crystal & symmetry & system & theory & remark & result & observed \\
\hline
KSi$_{2}$H & P3m1 & - & HSE & - & theoretical band gap E$_{g}$ 2.36 eV & - \\
Li$_{4}$H & Pm$\bar{3}$m & - & isotropic Eliashberg theory in PBEsol & - & isotropic Migdal–Eliashberg critical temperature 7.8 K & - \\
ScTaNi2Si2 & Pmn21 & - & r²SCAN & - & magnetic moment 0.00 μB/atom & - \\
(0001)-oriented Cs$_{2}$Li$_{7}$Pt$_{14}$ surface & P$\bar{6}$ & another cut & r²SCAN & - & specific surface energy 0.52 J/m2 & - \\
RbLiPb$_{2}$Te$_{3}$ & R3m & - & r²SCAN & without LO-TO splitting & highest Γ-point phonon frequency 329 cm⁻¹ & - \\
Ca$_{2}$MgPN & Pmm2 & - & r²SCAN & - & density 2.66 g/cm³; cohesive energy per atom 3.92 eV per atom & - \\
NbOCl$_{3}$·H$_{2}$O & P2$_{1}$/m & - & r²SCAN & - & frequency of the highest optical mode at q = 0 neglecting LO–TO splitting 3619 cm⁻¹; dominant Raman peak position (700–1400 cm⁻¹ window) 708 cm⁻¹; Raman scattering efficiency of the strongest peak in the 700–1400 cm⁻¹ range 1812.5 10⁻⁹ per cm and steradian; total Raman efficiency S$_{tot}$ in the 700–1400 cm⁻¹ window without LO lines 1813.1 10⁻⁹ per cm and steradian; integrated intensity of the strongest Raman peak between 700 and 1400 cm⁻¹ relative to the whole spectrum 57 % & - \\
cerussite (PbCO3) & Pnma & - & r²SCAN & - & mean atomic volume 13.5 Å³/atom & volume = 13.54 Å³/atom (diffraction) \\
rhombohedral Al$_{4}$C$_{3}$ & R$\bar{3}$m & -0.5% biaxial strain in the (0001) plane & GGA-PBEsol & - & transverse elastic wave velocity in the polycrystal 6.206 km s⁻¹; Debye temperature (elastic) 909.4 K & - \\
InScN2 & R3m & - & PET-OMAD-S (machine-learned potential) & - & mean atomic volume 14.8 Å³/atom & - \\
K3Au3As2 & R-3m & - & r2SCAN+rVV10 & - & modulus of rigidity (G) 11.9 GPa; E-modulus 31.4 GPa & - \\
TaMo & P4/nmm & - & r²SCAN & - & phonon-limited basal-plane resistivity at room temperature 5.774 μΩ-cm; phonon-induced electrical resistivity in the c direction at room temperature 6.763 μΩ-cm; λ$_{e}$-ph 0.310; mean free path l$_{e}$ of conduction electrons at room temperature 13.05 nm & - \\
WTa$_{3}$ & P4/mmm & on the lattice of WMo3 & r²SCAN & - & theoretical band gap E$_{g}$ 0.00 eV & - \\
B$_{4}$H$_{4}$S$_{6}$ & P1 & - & r2SCAN+D4 & - & density 1.60 g/cm³; decomposition energy ΔE$_{d}$ (compound minus competing phases) 73 meV/atom & - \\
CaNH & R3m & gap: G0W0 & the Bethe-Salpeter equation (on r2SCAN's bands) & - & S$_{1}$ exciton binding energy (BSE) 0.352 eV; energy of the first bright exciton relative to the lowest singlet 1 meV; total oscillator strength of the first bright excitonic transition 2.58 per nm³; oscillator strength f of the lowest-energy bright exciton, maximized over light polarization 3.9 per nm³; energy of the lowest singlet exciton relative to the lowest triplet 55.9 meV & - \\
zinc-blende BeSe & - & at 12 GPa & HSE06+D3(BJ) & - & theoretical minimum direct band gap 6.013 eV & BeSe (zincblende, F-43m) at ambient pressure: smallest direct gap = 5.5 eV (direct gap at zone centre) \\
PbGe$_{2}$WO$_{8}$ & Cmm2 & - & MACE-MPA-0 (machine-learned potential) & - & lowest optical-branch frequency at the BZ center (negative for an imaginary mode) 64.97 cm⁻¹ & - \\
TbAg2Ga & Fm-3m & - & PET-OMat-S (machine-learned potential) & - & lowest optical-branch frequency at the BZ center (negative for an imaginary mode) 90.85 cm⁻¹ & - \\
In$_{2}$PAs & Ima2 & - & HSE & - & theoretical band gap E$_{g}$ 0.86 eV & - \\
KAcO$_{2}$ & P6$_{3}$/mmc & - & GGA-PBEsol & without LO-TO splitting & highest Γ-point phonon frequency 400 cm⁻¹ & - \\
anti-La2O3-type Mg$_{3}$Sb$_{2}$ & - & at 1 GPa & LDA & - & lowest optical-branch frequency at the BZ center (negative for an imaginary mode) 77.22 cm⁻¹ & - \\
SnHfSi$_{2}$O$_{8}$ & Imm2 & +0.8% biaxial strain in the (001) plane & PET-OMAD-S (machine-learned potential) & - & energy difference ΔE with respect to the unstrained lattice 1.362 meV/atom; average in-plane stress (σ$_{xx}$ + σ$_{yy}$)/2 (tensile > 0) 2.664 GPa & - \\
LiTiOF$_{3}$ & P1 & - & r2SCAN+D4 & - & theoretical band gap E$_{g}$ 4.10 eV & - \\
SrRu$_{2}$Sn$_{2}$ & I4/mmm & - & GGA-PBEsol & - & magnetic moment 0.00 μB/atom & - \\